crystal & symmetry & observed & theory & result \\
\hline
ordered Hf0.25Zr0.25Ti0.5N & P4/mmm & - & MACE-MPA-0 (machine-learned potential) & energy of formation -1.73 eV per atom \\
α-Sn & - & volume 34.19 Å³/atom (diffraction) & PET-OMat-S (machine-learned potential) & volume 36.8 Å³ per atom \\
zinc-blende CdTe & F-43m & band gap 1.5 eV (bulk) & HSE & calculated band gap 1.44 eV \\
Cl9La & P3 & - & r2SCAN+rVV10 & energy of formation -1.19 eV per atom \\